DFT results

At the r²SCAN+rVV10 with HSE06 band edges level, the tin disulfide/gallium(II) sulfide vdW heterojunction shows a conduction band offset Ec(SnS2) − Ec(GaS) of -1.409 eV.
According to r²SCAN, CoIrAl2 (space group P4/mmm, no. 123) has an absolute value of the nuclear quadrupole coupling constant of aluminum of 3.68 MHz and a highest nuclear quadrupole resonance frequency of aluminum of 0.998 MHz.
At the r²SCAN level, Ti4PtZn3 (space group Pmma) shows a formation energy of -0.43 eV atom⁻¹.
At the r²SCAN level, AgZn2InSe4 (space group I-42m, no. 121) shows a formation energy of -0.68 eV atom⁻¹.
According to HSE06 with spin–orbit coupling, p-type transport in Zr3TiO8 (space group I-42m, no. 121) has a maximum PF/τ at 300 K of 25 ×10¹⁰ W/(m K² s), a maximum PF/τ at 600 K of 49 ×10¹⁰ W/(m K² s) and a maximum PF/τ at 900 K of 54 ×10¹⁰ W/(m K² s).
According to r²SCAN, Zr2CrCo3 (space group R-3m) has a resistivity–mean free path product along the worst axis of 15.0 ×10⁻¹⁶ Ω m² and a current spin polarisation P of 17 %.
According to r²SCAN, Nb2Pt (space group P42/mnm) has a formation energy of -0.54 eV atom⁻¹.
At the MN12-SX level, wurtzite MgSe (ε_biax = -4.5% in the (10-10) plane, all other strains zero) shows a computed direct band gap of 4.052 eV. When unstrained MgSe (zinc blende, F-43m) is measured, the band gap is 4.05 eV (300 K).
At the r²SCAN level, Rb3MnCl5 (space group I4/mcm, no. 140) (at the lattice parameters of Cs3MnCl5) shows an avg. NN distance rNN of 2.847 angstrom and a d_avg (Rb site to first-shell neighbours) of 3.640 angstrom.
At the r²SCAN+rVV10 level, C4H2N2O4 (space group P2_12_12_1, no. 19) shows a conduction-band effective mass of 5.20 m_0.
According to r²SCAN, Pd-site Ni (Ni(Pd)) (6-fold site) in LuPdAl (space group P31m, no. 157) (substituted fraction x = 1/9) has a unit-cell edge length a of 6.943 angstrom, a cell length c of 4.025 angstrom, a mean dopant–neighbour distance over the 6 closest atoms of 2.535 angstrom and a relative change in mean atomic volume of -1.245 %.
According to r²SCAN with spin–orbit coupling, As2SeS2 (space group P2_1/c, no. 14) (remark: The undoped crystal's own electrons and holes change the coefficient by 10 μV/K or more up to 10¹⁸ per cm³ at 900 K, and the second set's often at heavier doping and lower temperature too. Those values hang on the gap, and on giving electrons and holes the same relaxation time. r2SCAN usually makes a gap too narrow. HSE06 gives these bands a gap of 1.80 eV) has a σ/τ (undoped, 600 K) of 2.8e-05 ×10¹⁸ per Ω m s and a σ/τ (undoped, 900 K) of 0.0032 ×10¹⁸ per Ω m s.
According to r²SCAN+rVV10, Cu2ZnS6 (space group Pnnm, no. 58) has a formation energy of -0.30 eV atom⁻¹.
At the r²SCAN+rVV10 shifted to the HSE06 gap level, Cs2CaMgAs2 (space group P-4m2) shows a computed onset–gap separation (E_onset − E_gap) of 0.26 eV, an absorption threshold for vertical transitions at α = 10 μm⁻¹ of 2.82 eV, a direct absorption coefficient at 589 nm of 0.58 per μm and a limiting efficiency of a 0.5-micrometre-thick solar cell based on the direct absorption spectrum of 16.4 %.
According to r²SCAN, Y2ScGa2 (space group P4/mbm, no. 127) has a rigidity modulus of 51.8 GPa, a Young's modulus E of 125 GPa, a Poisson ratio of 0.21, a volumetric mass density of 5.05 g/cm^3, a modulus of hydrostatic compression of 71.8 GPa and a universal elastic anisotropy index of 0.53.
At the r²SCAN+rVV10 level, KGaZrCl6 (space group P4_2nm, no. 102) shows a formation energy of -1.89 eV atom⁻¹.
At the r²SCAN with HSE06 band edges level, In on Ga's site in Cu2InGaO4 (space group P-3m1) (in the growth that favours it most) (remark: Its formation energy is below zero at every Fermi level, so either the crystal takes up this defect in bulk, or a competing phase that would limit it isn't listed) shows an energy of defect formation with the Fermi level at the gap centre of -0.30 eV.
According to HSE06, As2TeSe2 (space group C2/m, no. 12) has a computed direct band gap of 1.14 eV.
At the r²SCAN+U+rVV10 level, Tl2VCl4 (space group I4/mmm, no. 139) shows a density-of-states mass of conduction electrons of 1.7 m_0, an effective density of states in the conduction band at 300 K of 5.6e+19 cm^-3, an energy offset of the next same-spin conduction band of 0.03 eV, a mh* of 7.6 m_0, a density of states effective mass of holes of 9.8 m_0 and an effective density of states in the valence band at 300 K of 7.8e+20 cm^-3.
According to GGA-PBEsol, zinc-blende InSb (+1.2% axial strain in the [110] direction) has a volume of 34.4 Å³/atom. When unstrained InSb (F-43m) is measured, the volume is 33.98 Å³/atom (diffraction).
At the r²SCAN level, Y6Ag5Sn (space group Immm, no. 71) shows a density of states at the Fermi energy including spin-orbit interaction of 0.60 per eV per atom.
At the r²SCAN level, Pu2Ti2O5Se2 (space group I4/mmm, no. 139) shows a current spin polarisation P of 100 %.
At the HSE06 level, Pd migration by the interstitial mechanism in AlAs (space group F-43m) (zinc-blende, charge 0) (remark: The lowest form's or the saddle's largest moves, in the smaller cell and then in HSE06, add up to over 0.8 Å, so HSE06's value is less sure) shows a 3D migration energy barrier Em of 0.08 eV.
At the r²SCAN level, ScAlO3 (space group P2_1/m, no. 11) (evaluated at temperature T = 300 K) shows a median mean free path of heat carriers of 90 nm, a v_median of heat-carrying phonons of 4.7 km s⁻¹ and a median relaxation time of heat-carrying phonons of 18 ps.
According to r²SCAN+rVV10, Pd3VSe4 (space group P-43m, no. 215) has a ħω_p of 2.43 eV, a root mean square (RMS) electron velocity on the Fermi surface of 2.33 ×10⁵ m/s, a ρ0λ product of 23.6 ×10⁻¹⁶ Ω m² and a current spin polarisation P of -4 %.
At the r²SCAN level, K2CaSi2O5(CO3) (space group P6_322, no. 182) shows a F_vib including zero-point energy at 50 K of 88 meV/atom, a F_vib including zero-point energy at 100 K of 86 meV/atom, a F_vib including zero-point energy at 200 K of 76 meV/atom, a F_vib including zero-point energy at 298 K of 59 meV/atom, a F_vib including zero-point energy at 600 K of -24 meV/atom and a F_vib including zero-point energy at 1000 K of -187 meV/atom.
According to HSE06, NbIr3 (space group Pm-3m) (+1.5% biaxial strain in the (001) plane) has a lowest ω_opt(Γ) (< 0 if imaginary) of 130.2 cm⁻¹.
At the GGA-PBEsol level, CdZnSe2 (space group Pmn2_1, no. 31) shows a hole effective mass (harmonic mean over directions) of 0.184 m_0, a G_VRH of 20.66 GPa, a Hill Young's modulus EH of 55.37 GPa, a Poisson's ratio (Voigt–Reuss–Hill average) of 0.340, a polycrystalline longitudinal sound velocity of 3.920 km s⁻¹ and a polycrystalline transverse sound velocity of 1.931 km s⁻¹.
According to HSE06 with spin–orbit coupling, the AlxGa1−xSb (x = 0.25)/AlxGa1−xSb (x = 0.375) interface (substrate: Al0.375Ga0.625Sb(001)) has a conduction band offset Ec(Al0.375Ga0.625Sb) − Ec(Al0.25Ga0.75Sb) of 0.132 eV, a valence band offset Ev(Al0.25Ga0.75Sb) − Ev(Al0.375Ga0.625Sb) of 0.061 eV, a computed band gap of Al0.25Ga0.75Sb of 0.855 eV and a computed band gap of Al0.375Ga0.625Sb of 1.048 eV.
According to an optimally tuned hybrid with spin-orbit coupling, YAG (Y3Al5O12) (space group Ia-3d) (on the r2SCAN structure) has a computed direct band gap of 7.61 eV. Experimentally, Y3Al5O12 (Ia-3d) has a band gap of 6.5 eV (garnet, 298 K).
According to r²SCAN, Y5RuRh4 (space group P4/mmm, no. 123) has a width of the photon-energy range with hyperbolic dispersion of 0.00 eV and a mean ε2 over 800–2500 nm (interband only, no Drude term) of 34.
At the r²SCAN with spin–orbit coupling level, p-type transport in Au2B2SeS3 (space group C2, no. 5) shows a maximum PF/τ at 300 K of 10 ×10¹⁰ W/(m K² s), a maximum PF/τ at 600 K of 26 ×10¹⁰ W/(m K² s) and a maximum PF/τ at 900 K of 39 ×10¹⁰ W/(m K² s).